Simulation summary

Task: estimate the MS-B86bl result for A15 niobium-germanium [Pm-3n].
Answer: volume 16.9 Å³ per atom
As measured, it has a volume of 17.25 Å³/atom (diffraction).

Task: estimate the r2SCAN with HSE06 band edges result for a missing lithium atom (VLi) in HoLi3Sb2 [P-3m1] (site 1a at 0 0 0) (remark: Its formation energy is below zero at every Fermi level, so either the crystal takes up this defect in bulk, or a competing phase that would limit it isn't listed; 4f levels left out).
Answer: transition level above valence band (0/-1) 0.01 eV and transition level below conduction band (0/-1) 0.13 eV